Laboratory data

- CsCuCl3 (α, P63/mmc, Z = 2, single crystal, 470 K, X-ray diffraction): volume of the conventional unit cell (lab-measured) 278.3 Å³
- ZnH2O2 (P212121, Z = 4, 298 K, diffraction): volume of the conventional unit cell (lab-measured) 214.4 Å³
- CrO2 (P42/mnm, Z = 2, quoted from Porta et al.): volume of the conventional unit cell (lab-measured) 56.86 Å³
- H5C5Br2N3 (Pbcn, Z = 4, 293 K, diffraction): volume of the conventional unit cell (lab-measured) 726.8 Å³
- Pu (δ (ccp), Fm-3m, 4 atoms per cell, 593 K): volume of the conventional unit cell (lab-measured) 99.77 Å³
- SrWO4 (I41/a, 24 atoms per cell, powder, diffraction): volume of the conventional unit cell (lab-measured) 350.7 Å³
- CuAs12P4S12Cl (P31c, 120 atoms per cell, 123 K, diffraction): volume of the conventional unit cell (lab-measured) 3250 Å³
- W2C (anti-CdI2 type, P-3m1, Z = 1): volume of the conventional unit cell (lab-measured) 36.87 Å³
- Rh17S15 (cubic miassite type, Pm-3m, Z = 2, powder XRD): volume of the conventional unit cell (lab-measured) 973 Å³
- Cs3Cr2I9 (form I, P63/mmc, Z = 2, neutron powder diffraction): volume of the conventional unit cell (lab-measured) 1129 Å³
- ErSF (α (PbFCl type), P4/nmm, Z = 2, X-ray powder diffraction): volume of the conventional unit cell (lab-measured) 94.84 Å³
- LaB4 (UB4 type, P4/mbm, Z = 4, single crystal, 293 K, X-ray diffraction): volume of the conventional unit cell (lab-measured) 224.3 Å³